When Sc8GeTe3 (Pm) is calculated with r2SCAN, the energy above the ground-state hull is 0.0 meV atom⁻¹, the cohesive energy is 4.48 eV per atom, the density of states at the Fermi level is 0.56 per eV per atom, the bare electronic specific heat coefficient γ is 15.8 mJ/(mol K²), the crystal density is 4.87 g/cm^3 and the ΔHf (incl. SOC) is -0.903 eV per atom.
When HfTiNiIr intermetallic (F-43m) is calculated with r2SCAN, the energy above the ground-state hull is 90 meV atom⁻¹, the cohesive energy is 6.37 eV per atom, the density of states at the Fermi level is 0.93 per eV per atom, the bare electronic specific heat coefficient γ is 8.76 mJ/(mol K²), the crystal density is 12.78 g/cm^3 and the ΔHf (incl. SOC) is -0.674 eV per atom.
We ran r2SCAN on NbVSi2As2 (P4mm) and found that its energy above the ground-state hull is 18 meV atom⁻¹, its cohesive energy is 4.90 eV per atom, its density of states at the Fermi level is 0.19 per eV per atom, its bare electronic specific heat coefficient γ is 2.76 mJ/(mol K²) and its crystal density is 6.36 g/cm^3.
We ran r2SCAN on PdSn2 intermetallic (Fm-3m) and found that its energy above the ground-state hull is 0.0 meV atom⁻¹, its cohesive energy is 3.88 eV per atom, its density of states at the Fermi level is 0.35 per eV per atom, its bare electronic specific heat coefficient γ is 2.49 mJ/(mol K²), its crystal density is 8.39 g/cm^3 and its ΔHf (incl. SOC) is -0.332 eV per atom. When PdSn2 (I41/acd) is measured, the Sommerfeld coefficient is 5.13 mJ/(mol K²) (at low temperatures, from the heat capacity, on a single crystal) and the formation enthalpy is -150 kJ/mol (at 300 K, by direct drop calorimetry).